First-principles data

Co3As2O8 in No. 14 | r2SCAN+U | m_e*: 0.41 m₀
Pu2Li3Cl8 in No. 2 | DFT (r2SCAN) | energy above hull (E_hull): 58 meV atom⁻¹ | cohesive energy: 3.89 eV/atom | D_calc: 4.20 g/cm3 | E_form (SOC): -2.187 eV/atom
IrZn5 in Cmmm | DFT (r2SCAN) | hyperbolic window width: 0.00 eV | avg. Im ε_inter for λ from 800 to 2500 nm: 35
NiCoSc4 in No. 15 | DFT (r2SCAN) | mean Bader effective charge Q_B of Sc: 1.24 e | mean Bader effective charge Q_B of Co: -2.31 e | mean Bader effective charge Q_B of Ni: -2.65 e
NbCrBa2O6 in No. 225 | MACE-MPA-0 (machine-learned potential) (remark: not the ground state) | B_0: 150 GPa
Rb3HSe2O8 in No. 15 | DFT (r2SCAN) | energy above hull (E_hull): 0.0 meV atom⁻¹ | cohesive energy: 3.69 eV/atom | D_calc: 3.75 g/cm3
K2SnCl4·H2O in No. 62 | DFT (r2SCAN) | stiffness coefficient c44: 8.0 GPa | stiffness coefficient c55: 6.4 GPa | stiffness coefficient c66: 9.1 GPa
monolayer SnS2 stacked on monolayer MoTe2 | r2SCAN+rVV10 with HSE06 band edges (remark: unreliable, as it has next to no gap; this method failed a lab check: barrier for holes) | valence band step from SnS2 to MoTe2: 2.254 eV
Al2Cu2TeS3 in No. 5, N substituting for S, 2b (0, 0.77, 0.5) | r2SCAN with HSE06 band edges | transition level ε(0/−) measured from the VBM: 0.11 eV | transition level ε(0/−) measured down from the CBM: 2.27 eV
Rh5Fe2Mo in No. 139 | DFT (r2SCAN) | product of resistivity and electron mean free path along the least favourable axis: 44.1 ×10⁻¹⁶ Ω m²
MnMgY2C in No. 123 | DFT (r2SCAN) | volume-normalised absorption cross-section of a small spherical particle in water over 400–700 nm: 19 μm²/μm³ | volume-normalised absorption cross-section of a small spherical particle in water over 700–1350 nm: 8.9 μm²/μm³
SnCo2La2 in No. 65 | DFT (r2SCAN) | V_zz(La): -7.90 ×10²¹ V/m² | quadrupole asymmetry parameter for lanthanum: 0.20 | magnitude of the La quadrupole coupling constant: 39.3 MHz | position of the highest-frequency peak in the lanthanum NQR spectrum: 8.39 MHz | V_zz(Co): -3.41 ×10²¹ V/m² | quadrupole asymmetry parameter for cobalt: 0.17
AsTeSe3 in No. 11 | r2SCAN+rVV10 | V_zz(As): -5.01 ×10²¹ V/m² | quadrupole asymmetry parameter for arsenic: 0.35 | magnitude of the As quadrupole coupling constant: 37.7 MHz | position of the highest-frequency peak in the arsenic NQR spectrum: 19.2 MHz | V_zz(Te): -58.7 ×10²¹ V/m² | quadrupole asymmetry parameter for tellurium: 0.03
HfIn2I6 in No. 148 | r2SCAN+rVV10 | m_h* (ab plane): 0.74 m₀ | c-axis hole effective mass: 8.3 m₀
CaAs2 in No. 62 | DFT (r2SCAN) | cell volume per atom: 23 A^3/atom
Al4InN5 in No. 82 | hybrid DFT (HSE06) | calculated E_gap: 4.1 eV [observed: Al0.8In0.2N (alloy, P63mc): band gap 4.24 eV (film, along c, 300 K, spectroscopic ellipsometry)]
BaWO3F2 in P21/c | DFT (r2SCAN) | E_f: -3.1 eV/atom
FeKF4 in No. 62 | r2SCAN+U | V_zz(Fe): -7.30 ×10²¹ V/m² | quadrupole asymmetry parameter for iron: 0.02
Rh6WSb in No. 123 | DFT (r2SCAN) | bare conduction-electron plasma energy E_p: 3.64 eV | minimum unscreened plasma energy over polarizations: 3.09 eV | localised surface plasmon Q factor (−ε_1/ε_2) for 633 nm light: 0.01 | opaque-surface solar absorptance α_sol: 34 % | visible light transmission (VLT) through a 10 nm film: 8 % | hyperbolic window width: 0.00 eV
NiFe2O4(011) [Imma] [spinel (111)] on a WSe2(0001) [P6_3/mmc] substrate | r2SCAN+rVV10 | work of separation: 0.376 J m⁻² | shortest film–substrate distance: 3.11 angstrom | interface dipole potential step ΔV: 0.907 eV
CoLa2 in No. 166 | DFT (r2SCAN) | avg. Im ε_inter for λ from 800 to 2500 nm: 30
Ga2AgAsSe2 in No. 119 | r2SCAN and r2SCAN+rVV10 | highest polar LO phonon frequency: 288 1/cm
chalcopyrite GaAgSe2 in No. 122 | DD-RSH-CAM with spin-orbit coupling | calculated DD-RSH-CAM minimum direct gap minus fundamental gap: 0.00 eV
CaTiP2O8 in No. 12, electrons | r2SCAN+SOC | peak τ-scaled power factor σS²/τ at 300 K: 17 ×10¹⁰ W/(m K² s) | peak τ-scaled power factor σS²/τ at 600 K: 21 ×10¹⁰ W/(m K² s) | peak τ-scaled power factor σS²/τ at 900 K: 21 ×10¹⁰ W/(m K² s)